Computed values

Ac₂Cu₂O₅ in C2/m, no. 12
functional: r2SCAN meta-GGA
ΔH_f: -2.3 eV per atom

SrGdTiVO₆ in P2₁, no. 4
functional: r2SCAN meta-GGA
ΔH_f: -3.3 eV per atom

CaInSiH in P3m1, no. 156
functional: RPA@r2SCAN
ΔH_f: -0.2 eV per atom

Ti₃GeO₈ in P4₁22, no. 91
functional: r2SCAN meta-GGA
ΔH_f: -2.9 eV per atom

BiTa₃(PO₄)₆ in R3, no. 146
functional: r2SCAN meta-GGA
ΔH_f: -2.6 eV per atom

Mo₂RuCu in Fm3̄m, no. 225
functional: DFT-LDA
ΔH_f: 0.4 eV per atom

Ti2Co3Ge2 in R3m
functional: r2SCAN meta-GGA
ΔH_f: -0.5 eV per atom

LaYO₂BrI in Imm2, no. 44
functional: DFT-LDA
ΔH_f: -3.3 eV per atom

AuAg₂In in P3̄m1, no. 164
functional: DFT (PBEsol)
ΔH_f: 0.0 eV per atom

SrPt₂ZnCd in I4̄m2, no. 119
functional: r2SCAN+SOC
ΔH_f: -0.6 eV per atom

RuAl5 in Pmmm
functional: PET-OMAD-S (machine-learned potential)
ΔH_f: -0.2 eV per atom

fcc yttrium(II) hydride
functional: MACE-MPA-0 (machine-learned potential)
ΔH_f: -0.8 eV per atom
experiment: formation enthalpy -219.6 kJ/mol (quoted from Khatamian and Manchester's Y-H assessment)